At the r2SCAN+rVV10 level, SnS2 in R-3m shows a ⟨q_Bader⟩(Sn) of 1.69 e and a ⟨q_Bader⟩(S) of -0.84 e. At the r2SCAN+rVV10 level, the LaInS2(0001) surface in #194 (remark: may be polar) shows a γ_surf of 0.7 J/m². According to r2SCAN+rVV10, the (011) surface of C8H7CoN3O2S2 in P-1 (ending in S over C, from the bulk band edges) has an E_vac − E_VBM of 5.7 eV. In experiments on GeS2 (I-42d), the volume is 22.88 Å³/atom (diffraction). At the r2SCAN level, GeS2 in #227 shows a volume of 20 A^3/atom. At the r2SCAN+U+rVV10 level, Cr2MoO8 in Cm shows a center-to-center distance between adjacent layers in the bulk of 4.38 Å and a nearest atom-pair distance across the interlayer gap of 2.69 Å. According to HSE06+SOC, electrons in Ca2BN2H in Pnma has a peak τ-scaled power factor σS²/τ at 300 K of 11 ×10¹⁰ W/(m K² s), a peak τ-scaled power factor σS²/τ at 600 K of 26 ×10¹⁰ W/(m K² s) and a peak τ-scaled power factor σS²/τ at 900 K of 37 ×10¹⁰ W/(m K² s). At the HSE06 level, Cs2FCl in #166 shows a formation energy per atom of -2.4 eV/atom. At the r2SCAN level, NpAmO5 in #15 shows a hole effective mass at 10° from the c axis of 1.2 m_e, a hole effective mass along the b axis of 1.4 m_e and a hole effective mass at 10° from the normal to the bc plane of 4.3 m_e. At the r2SCAN level, Ce2Fe12P7 in P-6 shows a Ce 5d partial density of states at the Fermi level per eV per Ce atom of 0.14, a Ce 4f partial density of states at the Fermi level per eV per Ce atom of 0.38, a Fe 3d partial density of states at the Fermi level per eV per Fe atom of 0.30 and a P 3p partial density of states at the Fermi level per eV per P atom of 0.033. At the r2SCAN level, ZrNbAlC in #186 shows a magnitude of the Nb quadrupole coupling constant of 5.29 MHz, a max. NQR freq. (Nb) of 0.882 MHz, an electric field gradient V_zz at Al of -4.66 ×10²¹ V/m², a quadrupole asymmetry parameter for aluminum of 0.00, a magnitude of the Al quadrupole coupling constant of 16.5 MHz and a max. NQR freq. (Al) of 4.95 MHz. According to r2SCAN, Ti6Ge2Sb in #189 has a reflectance at 450 nm of 50 %, a reflectance at 550 nm of 40 %, a reflectance at 633 nm of 57 % and a reflectance at 650 nm of 58 %. At the PBEsol level, Mg2EuAs2 in #164 ((0001) in-plane biaxial strain of -1.5%) shows a lowest zone-centre optic mode frequency (negative when imaginary) of 106.5 1/cm. At the r2SCAN+rVV10 level, Na3AlTe3 in P21/c shows a formation energy relative to the convex hull of 0.0 meV atom⁻¹, an atomisation energy per atom of 3.05 eV/atom, a calculated density of 3.72 g/cm^3 and a SOC-corrected formation energy of -0.950 eV/atom. At the SevenNet-l3i5 (machine-learned potential) level, TiTaC in #160 shows a lowest zone-centre optic mode frequency (negative when imaginary) of 181.9 1/cm. According to r2SCAN, Ag3TeS in #2 has a DOS(E_F) (with SOC) of 0.26 per eV per atom. According to PBEsol, CrZn8 in #139 has an electrical resistivity at 300 K of 12 uOhm cm. According to v2-sregTM, Mn2PtPdNi2 in #123 has a net magnetization of 1.6 μ_B/atom. According to r2SCAN+rVV10 shifted to the HSE06 gap, SrCaTe2 in P63/mmc has a computed absorption onset relative to the band gap of 0.76 eV, an energy at which direct absorption first reaches 10 per micrometre of 3.30 eV, an absorption coefficient at 589 nm from direct transitions of 0.00 per μm and a maximum theoretical PV efficiency for a 0.5-micrometer-thick absorber (direct absorption only) of 3.7 %. At the PBEsol level, the (001) surface of Pb5S4Se in I4/m (11.9 Å film) shows a surface EA of 3.3 eV. According to r2SCAN+SOC, CdInSbS in R3m (remark: The undoped crystal's own electrons and holes change the coefficient by 10 μV/K or more up to 10¹⁹ per cm³ at 300 K, up to 10¹⁹ at 600 K and up to 10²⁰ at 900 K, and the second set's often at heavier doping and lower temperature too. Those values hang on the gap, and on giving electrons and holes the same relaxation time. r2SCAN usually makes a gap too narrow. HSE06 gives these bands a gap of 0.04 eV) has an intrinsic S at T = 300 K (DOS scattering model) of 8 μV/K, an intrinsic S at T = 600 K (DOS scattering model) of -54 μV/K and an intrinsic S at T = 900 K (DOS scattering model) of -71 μV/K. According to HSE06+SOC, electron transport in Ag2MgSnS4 in #111 has an absolute Seebeck coefficient S(T = 900 K) at doping level N = 1e+18 cm⁻³ of -498 μV/K, an absolute Seebeck coefficient S(T = 900 K) at doping level N = 1e+19 cm⁻³ of -306 μV/K and an absolute Seebeck coefficient S(T = 900 K) at doping level N = 1e+20 cm⁻³ of -149 μV/K. At the r2SCAN+SOC level, electron transport in Rb2BeF4 in #62 shows a peak τ-scaled power factor σS²/τ at 600 K of 8.3 ×10¹⁰ W/(m K² s) and a peak τ-scaled power factor σS²/τ at 900 K of 15 ×10¹⁰ W/(m K² s). At the r2SCAN+rVV10 and r2SCAN level, Ga2Te3 in Cc (remark: signs depend on the cell's orientation) shows a piezoelectric charge coefficient d11 of -3.1 pC/N, a piezoelectric charge coefficient d12 of 2.0 pC/N, a piezoelectric charge coefficient d13 of 0.1 pC/N, a piezoelectric charge coefficient d15 of -1.2 pC/N, a piezoelectric charge coefficient d24 of 5.2 pC/N and a piezoelectric charge coefficient d26 of 2.6 pC/N. At the r2SCAN level, ScAsTe in #62 (remark: the crystal is unstable) shows an energy liberated on incorporation of O2 of 9.26 eV per molecule. At the r2SCAN+rVV10 level, Cu2HgSnSe4 in #31 shows a formation energy per atom of -0.3 eV/atom. At the r2SCAN+rVV10 level, the stannite Cu2BeSnS4(110) surface (remark: may be polar) shows a γ_surf of 0.7 J/m². According to r2SCAN, Ni4ZnGa in C2/m has a volume-specific absorption cross-section σ_abs/V of a small sphere in H₂O (400–700 nm) of 23 μm²/μm³ and a volume-specific absorption cross-section σ_abs/V of a small sphere in H₂O (700–1350 nm) of 5.3 μm²/μm³. According to r2SCAN, Ag6ZnGa8 in #148 has a NN Ga–Ga separation of 2.63 Å, a minimum silver–gallium bond distance d_min of 2.64 Å and a minimum silver–zinc bond distance d_min of 2.79 Å. At the HSE06 level, Ba2ZnO3 in C2/c shows a computed band gap of 4.4 eV. According to r2SCAN, Nb6W2Mo in #12 has a worst-axis ρ_0λ of 7.93 ×10⁻¹⁶ Ω m². According to r2SCAN, Cu2Nb8O21 in #12 has a frequency of the most intense Raman mode of 559 1/cm, a percentage of the total Raman spectral area in the strongest line of 22, a scattering efficiency per unit path length and solid angle of the strongest Raman peak of 8000 ×10⁻⁹ per cm per sr, a Raman efficiency summed over all modes of 37000 ×10⁻⁹ per cm per sr and a ⟨ε_∞⟩ of 7.41. At the r2SCAN+rVV10 level, C21H14IN in #2 shows a formation energy relative to the convex hull of 247 meV atom⁻¹, an atomisation energy per atom of 5.35 eV/atom, a calculated density of 1.72 g/cm^3 and a SOC-corrected formation energy of 0.080 eV/atom.